Computed values

With EAM (force field), we obtain for Co7Cu2Ag (Amm2) an average volume per atom of 12.0 Å³ per atom. Calculations on Rb3LaAc2Te6 (C2/m) with r²SCAN+rVV10 yield an E_form of -1.75 eV per atom. With r²SCAN, we obtain for TaWO4 (I41md) a bulk elastic modulus of 287 GPa. Calculations on AuAsOSe (P21) with r²SCAN yield an n-type DOS effective mass of 3.7 m0, an effective DOS Nc (T = 300 K) of 1.8e+20 per cm³, a CB1–CB2 separation of 0.00 eV, a mh* of 1.8 m0, a valence band DOS mass of 2.9 m0 and an effective DOS Nv (T = 300 K) of 1.3e+20 per cm³. Calculations on gold-site iridium (IrAu) (next to 10 Au and 2 Sn) in ζ′-Au5Sn (substitution level 1/20) with SevenNet-l3i5 (machine-learned potential) (remark: doubtful: it relaxed to a cell whose proportions differ from the given one's by over 8%) yield a substitutional energy of 0.90 eV. With r²SCAN, we obtain for Ta2Nb3Mo4 (P-3m1) an electric field gradient Vzz at Ta of 2.00 ×10²¹ V/m², a Ta-site field-gradient asymmetry parameter of 0.00, a Ta NQCC (absolute value) of 154 MHz and a highest pure quadrupole resonance frequency of tantalum of 32.9 MHz. With GGA-PBEsol, we obtain for Cd7Sn3 (C2/m) a bulk elastic modulus of 57 GPa. Calculations on B4N2PAs (P3m1) (applied [11-20]–[0001] shear of +2.25%) with r²SCAN yield an electronic DOS in a window of about ±0.2 eV centered on the Fermi energy of 0.041 states/eV per atom, a strain energy of 2.211 meV atom⁻¹ and a shear stress component of 3.406 GPa. Calculations on AlCr4Se8 (F-43m) with r²SCAN yield an E_form of -0.84 eV per atom. With r²SCAN, we obtain for the XPS O 1s signal of Lu2O3 (Ia-3) (reference: IrO2, in space group 136) a core-level-to-VBM binding energy difference of 528.05 eV, a BE shift of -1.95 eV, an initial-state contribution to the core-level shift of -3.69 eV and a core-hole screening contribution to the binding energy shift of 1.74 eV. With r²SCAN, we obtain for Mn4FePtNi4 (P4mm) an E_form of -0.26 eV per atom. With r²SCAN and HSE06, we obtain for CaCuP2O7 (P21/c) a static dielectric constant ε0 of 7.7. Experimentally, it has a static permittivity of 9.8 (monoclinic, ceramic, LCR meter). Calculations on Ba2ThO4 (Pbca) with r²SCAN yield a rigidity modulus of 34 GPa and an E-modulus of 90 GPa. With r²SCAN, we obtain for Mg2AgIn (I4/mmm) a reflectance at 450 nm of 81 %, a reflectance at 550 nm of 80 %, a reflectance at 633 nm of 79 % and a reflectance at 650 nm of 78 %. With r²SCAN, we obtain for CaCuO(AsO4) (P212121) a slope of Eg versus pressure of 10.9 meV/GPa, a computed dE_g/d ln V of -0.62 eV, a computed direct-gap volume deformation potential aV of -1.25 eV and a bulk modulus −V(∂P/∂V) of 56.8 GPa. Calculations on BaSr4Au (C2/c) with r²SCAN yield a ρ of 3.71 g cm⁻³ and a formation energy with SOC of -0.290 eV per atom.